Computed values

CoCu$_2$ (P-3m1) by DFT (r2SCAN) => density 9.19 g/cm³, energy above competing phases 48 meV/atom, cohesive energy 4.12 eV/atom, states at Fermi level 0.41 per eV per atom
defect chalcopyrite HgGa$_2$S$_4$ (I-4) by DFT (r2SCAN) => hole mass in the heaviest direction 1.38 mₑ, holes' distance to the next band at their edge 0.00 eV, least vertical distance from the electrons' band to the next, near its edge 1.89 eV, holes' least distance to the next band, among the states near their edge 0.00 eV, distance from the electrons' edge to the other spin's 0.00 eV, distance from the holes' edge to the other spin's 0.00 eV
Mn3O5 (P-1), pH: 7 by a Pourbaix diagram (r2SCAN+U, with tabulated energies of ions and oxides) => driving force to decompose in water at pH 7 and 1.23 V 0.07 eV per atom, share of its atoms other than O and H that dissolve or leave as gas at pH 7 and 1.23 V 0.0 %, volume of the solids with oxygen that it turns into at pH 7 and 1.23 V, over its own 1.0
LiCoPdF$_6$ (Pnn2) by DFT (r2SCAN) => density 4.69 g/cm³, cohesive energy 3.89 eV/atom
rock-salt ScSb by DFT-PBEsol => volume 24 Å³ per atom [experimental value: volume = 25.14 Å³/atom (diffraction)]
Li(NH$_3$)Br (Pmn2$_1$) by r2SCAN+rVV10 => formation energy -0.9 eV per atom
ScCoH6 (R-3m) by DFT (r2SCAN) => volume 6 Å³ per atom
Ti$_4$O$_5$ (I4/m) by DFT-PBE => volume 10 Å³ per atom
K$_2$F$_3$ (I4/mmm) by r2SCAN+rVV10 => net magnetic moment 0.0 μB per atom
BaPtF$_6$ (R-3) by HSEsol => formation energy -2.6 eV per atom
SrMgTl$_2$ (Fm-3m) by DFT-PBEsol => density 7.88 g/cm³, states at Fermi level 0.28 per eV per atom
hexagonal close-packed Sn, at 3 GPa by DFT (LDA) => calculated band gap 0.0 eV [experimental value: Sn (α (gray tin), Fd-3m) at ambient pressure: band gap = 0.0 eV (zero-gap)]
LiCoAlH$_5$ (P4/nmm) by DFT-PBE => volume 7 Å³ per atom
Fe$_5$Cl$_{12}$ (P2/m) by r2SCAN+U+rVV10 => net magnetic moment 0.0 μB per atom
ordered Sc$_{0.5}$Ga$_{0.5}$N (R-3m), -1% biaxial strain in the (0001) plane by DFT-PBEsol => elastic constant C33 452.4 GPa, elastic constant C44 87.31 GPa, energy relative to the unstrained cell 3.487 meV/atom, mean in-plane stress, positive in tension -5.391 GPa, Poisson's ratio (Hill average) 0.290, longitudinal speed of sound in a polycrystal 8.139 km/s
CdGa$_2$Se$_4$ (I-4), on the lattice of CdGa2S4 by HSE06@PBE => calculated band gap 2.4 eV [experimental value: unstrained CdGa2Se4 (I-4): band gap = 2.43 eV]
Hf3C2N (I4/mmm), (001) surface, 6.9 Å film by WC => calculated band gap 0.0 eV
TlBaLaCuO5 (P4/nmm), double counting: following, kelvin: 600 by PBEsol+DMFT at 600 K, paramagnetic => paramagnet's gap by DMFT 0.0 eV, mass enhancement by DMFT 3.2, electronic heat capacity coefficient γ by DMFT, per formula unit 8.7 mJ/(mol K²), paramagnet's largest lasting local moment along one axis by DMFT 0.4 μB, largest instantaneous local moment along one axis by DMFT 0.85 μB
rock-salt TaC by DFT (LDA) => density of states within about 0.4 eV of the Fermi level 0.313 states/eV per atom, Drude plasma energy (mean over directions) 8.234 eV, resistivity times mean free path, ρλ (mean over directions) 6.968 10⁻¹⁶ Ω m² [experimental value: plasma energy = 7.9 eV (fit to optical phase data)]
TiTaCN (P4/mmm) by DFT-PBEsol => elastic Debye temperature 685.3 K
CaAl2Si2-type BaCd$_2$As$_2$ by HSE06@PBE => calculated smallest direct gap 0.914 eV [experimental value: band gap = 0.73 eV (powder, photoluminescence)]
Ti$_2$VC$_3$ (P-3m1) by DFT (r2SCAN) => formation energy -0.8 eV per atom
KMnSe$_2$ (I-4m2) by DFT (r2SCAN) => largest atomic moment 3.93 μB, magnetisation 0.44 T, size of the spin polarisation at Fermi level 100 %, lead of parallel spins over the best other order 34 meV per magnetic atom
ThRhSn (P-62m) by DFT (r2SCAN) => formation energy -1.0 eV per atom
MoAg (Pmma), on the lattice of MoIr by DFT-PBEsol => density of states within about 0.2 eV of the Fermi level 0.694 states/eV per atom, mean Fermi velocity 4.557 10⁵ m/s, Drude plasma energy (mean over directions) 5.756 eV, resistivity times mean free path, ρλ (mean over directions) 8.328 10⁻¹⁶ Ω m²
B3 AlP, +0.75% shear strain between [001] and [110] by hybrid DFT (HSE06) => calculated band gap 2.3 eV [experimental value: unstrained AlP (F-43m): band gap = 2.42 eV (298 K)]
MgIr4 (I4/m) by DFT-PBEsol => density 18.48 g/cm³, states at Fermi level 0.61 per eV per atom
Sr$_2$InTaO$_6$ (P2$_1$/m) by DFT (r2SCAN) => formation energy -3.0 eV per atom
NaSbTe2 (Fd-3m) by DFT (r2SCAN) => volume 32 Å³ per atom
RbKPdS$_6$ (C2/m) by r2SCAN+rVV10 => net magnetic moment 0.0 μB per atom
Tl$_2$Ti$_4$O$_9$ (C2/m) by DFT (r2SCAN) => volume 14 Å³ per atom [experimental value: volume = 13.78 Å³/atom (diffraction)]
Ta$_4$Co$_2$N (Fd-3m) by PBEsol+DMFT at 600 K with a fixed double counting, paramagnetic => paramagnet's gap by DMFT 0.0 eV, mass enhancement by DMFT 1.3, electronic heat capacity coefficient γ by DMFT, per formula unit 42.1 mJ/(mol K²), largest instantaneous local moment along one axis by DMFT 1.49 μB, paramagnet's largest lasting local moment along one axis by DMFT 0.4 μB